Calculations on TaOI3 (P21/m) with r2SCAN+rVV10 yield a volume of 34.2 Å³ per atom.
With DFT-r2SCAN, we obtain for tetragonal LiPb3 (No. 139) a volume of 27.9 Å³ per atom.
Calculations on hexagonal ordered GaSe0.5S0.5 (No. 186) with rev-vdW-DF2 yield a volume of 23.4 Å³ per atom.
Calculations on orthorhombic BaS2Sc2Se2 (No. 66) with DFT-r2SCAN yield a volume of 30.4 Å³ per atom.
Calculations on monoclinic PdRh3Zr4 (No. 6) with DFT-r2SCAN yield a volume of 18.3 Å³ per atom.
With DFT-r2SCAN, we obtain for trigonal CaF6Pt (No. 163) a volume of 14.5 Å³ per atom. When CaF6Pt (R-3) is measured, the volume is 14.64 Å³/atom (diffraction).
Calculations on orthorhombic Au4InY (No. 65) with DFT-r2SCAN yield a volume of 20.9 Å³ per atom.
With DFT-r2SCAN, we obtain for Ti21WMo6N30 (P-31m) a volume of 9.8 Å³ per atom.
Calculations on rhombohedral BHf5N3 (No. 160) with DFT-r2SCAN yield a volume of 13.4 Å³ per atom.
Calculations on tetragonal ordered YSb0.5As0.5 (No. 123) with vdW-DF-C09 yield a volume of 26.4 Å³ per atom.
Calculations on tetragonal AuGa12Y3 (No. 123) with DFT-r2SCAN yield a volume of 18.9 Å³ per atom.
With PET-OMat-S (machine-learned potential), we obtain for triclinic ordered KIn0.5Ga0.5S2 (No. 1) (m/n superlattice, m = 2, n = 2) a volume of 33.9 Å³ per atom.
Calculations on the random-alloy phase of Cu2SiSe1.5S1.5 (No. 9) with DFT-r2SCAN yield a volume of 19.0 Å³ per atom.
Calculations on rhombohedral ordered Cd0.5Mg0.5Se0.5Te0.5 (No. 160) with DFT-r2SCAN yield a volume of 30.8 Å³ per atom.
Calculations on the random-alloy phase of MgGe0.375Si0.625As2 (No. 122) with DFT-r2SCAN yield a volume of 23.9 Å³ per atom.
Calculations on tetragonal AgBaGaZn2 (No. 107) with DFT-PBEsol yield a volume of 21.8 Å³ per atom.